Computed values

cubic KHgBr3 (Pm-3m, No. 221) by DFT-PBEsol -> volume 33.2 Å³ per atom
ZrAgB (P-3m1) by DFT-r2SCAN -> volume 15.1 Å³ per atom
tetragonal Au2AgZn (P4/mmm, No. 123) by DFT-r2SCAN -> volume 16.5 Å³ per atom
tetragonal LiCu2NbS4 (I-4, No. 82) by DFT-r2SCAN -> volume 19.4 Å³ per atom
SrGaCmO4 (I4mm) by DFT-r2SCAN -> volume 12.9 Å³ per atom
orthorhombic TaNb11 (Immm, No. 71) by MACE-MPA-0 (machine-learned potential) -> volume 18.3 Å³ per atom
monoclinic Rb2HOCl (P2_1/m, No. 11) by DFT (LDA) -> volume 21.7 Å³ per atom
orthorhombic BaCaZnP2 (Cmc2_1, No. 36) by DFT-PBEsol -> volume 24.0 Å³ per atom
ZrCo6P4 (P-6m2) by PET-OMat-S (machine-learned potential) -> volume 11.5 Å³ per atom
monoclinic Tl2Mn2InSe6 (C2/m, No. 12) by r2SCAN+rVV10 -> volume 25.3 Å³ per atom
AlB2-type NbB2 by MACE-MPA-0 (machine-learned potential) -> volume 9.5 Å³ per atom
monoclinic Li2AgAuS2 (C2/m, No. 12) by DFT-PBEsol -> volume 18.5 Å³ per atom
orthorhombic Zn2SnGeN4 (Pna2_1, No. 33) by r2SCAN+rVV10 -> volume 12.3 Å³ per atom
tetragonal HgGaSe2 (I4/mcm, No. 140), at a pressure of 8 GPa by PET-MAD-S 1.6 (machine-learned potential) -> volume 20.6 Å³ per atom
Pd3PtAu4 (I4/mmm) by DFT-r2SCAN -> volume 16.2 Å³ per atom
orthorhombic Sn2S3Se (Pmn2_1, No. 31) by HSE06+D3(BJ) -> volume 22.6 Å³ per atom
rhombohedral ScTi2Fe9 (R-3m, No. 166) by DFT-r2SCAN -> volume 13.5 Å³ per atom
monoclinic Ti2FeCoSi (Cm, No. 8) by DFT-r2SCAN -> volume 13.1 Å³ per atom
LaLiIn5 (P4/mmm) by DFT-r2SCAN -> volume 25.5 Å³ per atom
trigonal BaPtBiO6 (P312, No. 149), -1% axial strain in the [11-20] direction by DFT-HSE06 (remark: doubtful: the cells may differ in a second way, such as a distortion that only some of them made, so their differences needn't come from the stated change) -> volume 16.3 Å³ per atom
hexagonal LaNi2Al3 (P6/mmm, No. 191) by DFT-PBEsol -> volume 16.5 Å³ per atom; vs experimental value: LaNi2Al3 (Cmcm): volume = 17.06 Å³/atom (diffraction)
orthorhombic In4GaAsSb4 (Imm2, No. 44) by DFT-r2SCAN -> volume 32.6 Å³ per atom
SrAg2Sb2 (P4/nmm) by r2SCAN+rVV10 -> volume 25.7 Å³ per atom
beta-K2SO4-type Cs2SeO4 by DFT-r2SCAN -> volume 21.9 Å³ per atom; vs experimental value: volume = 21.58 Å³/atom (diffraction)